## GaAlO3 [R-3]
HISS results
computed bandgap energy E_g from HISS: 7.26 eV
computed HISS minimum direct gap minus fundamental gap: 0.14 eV
measured: GaAlO3 (alloy, R-3c): band gap = 6.45 eV (film, XPS energy-loss onset)